Experimental results

compound, source, unit-cell volume [Å³]
"VO (NaCl type, Fm-3m, 8 atoms per cell, 1073 K, varies with oxygen content)", measured, 67
"Tl2Pt (I4/mcm, 12 atoms per cell, diffraction)", measured, 259
"CuCrSe2 (R3m, hexagonal axes, 12 atoms per cell)", measured, 226
"AgI (wurtzite, P63mc, 4 atoms per cell)", measured, 137
"LiCaAlF6 (P-31c, Z = 2, diffraction)", measured, 209
"TlSmTe2 (α-NaFeO2 type, R-3m, hexagonal axes, Z = 3)", measured, 429
"CdH10C3SCl2O2 (Pna21, Z = 4, 150 K, diffraction)", measured, 900
"Ti3O5 (C2/m, Z = 4, diffraction)", measured, 350
"Na3Nb34Al2O64 (R-3, hexagonal axes, 309 atoms per cell, diffraction)", measured, 3760
"C13H16Ru (P-1, Z = 2, 100 K, diffraction)", measured, 513
"C9H7F2NO (P-1, 40 atoms per cell, 100 K, diffraction)", measured, 386
"Sr3MgIrO6 (K4CdCl6 type, R-3c, hexagonal axes, Z = 6, powder, X-ray Rietveld refinement)", measured, 898
"ZrH12C4S2Cl4 (Cc, Z = 4, 120 K, diffraction)", measured, 1330
"Yb2Co12P7 (hexagonal Zr2Fe12P7-type, P-6, Z = 1, powder X-ray diffraction)", measured, 252
"PH8C2NO3 (P212121, Z = 4, 150 K, diffraction)", measured, 525
"PrMg3 (BiF3 type (D03), Fm-3m, 16 atoms per cell)", measured, 403
"Tm2Fe3Si5 (tetragonal Sc2Fe3Si5-type, P4/mnc, Z = 4, powder XRD)", measured, 581
"LaBi2IO4 (P4/mmm, Z = 1, diffraction)", measured, 155
"Co10Ge3O16 (R-3m, hexagonal axes, Z = 3, 295 K, diffraction)", measured, 886
"LaLiTiO4 (Ruddlesden-Popper type, P4/nmm, 14 atoms per cell)", measured, 172
"LiMnO4(H2O)3 (LiClO4.3H2O type, P63mc, 30 atoms per cell)", measured, 282
"BaTeH2(OF2)2 (Pmn21, Z = 2, 300 K, X-ray diffraction)", measured, 274
"ZrW2O8 (P213, 44 atoms per cell, diffraction)", measured, 767
"Tc (cph, P63/mmc, 2 atoms per cell)", measured, 29